monoclinic copper diphosphide (#15) by DFT (r2SCAN) => E$_{form}$ -0.07 eV atom⁻¹ [measured: CuP2 (P21/c): formation enthalpy = -121 kJ/mol (298.15 K)]
CsCl-type IrAl by DFT (LDA) => E$_{form}$ -0.95 eV atom⁻¹ [measured: formation enthalpy = -185 kJ/mol (by direct synthesis calorimetry)]
orthorhombic carbon bisulfide (#64), under an applied pressure of 1 GPa by G0W0+BSE => E$_b$^exc of the direct-exciton ground state 2.120 eV, E$_{opt}$ (first bright exciton) 4.837 eV, index of refraction at 589 nm (excitons included) 1.897
monoclinic NaScSiS$_4$ (#11) by DFT (r2SCAN) => V$_{zz}$(Na) -0.34 ×10²¹ V/m², asymmetry parameter of the electric field gradient at Na 0.27, magnitude of e²qQ/h at the Na site 0.857 MHz, highest Na NQR frequency 0.434 MHz, V$_{zz}$(Sc) 3.35 ×10²¹ V/m², asymmetry parameter of the electric field gradient at Sc 0.82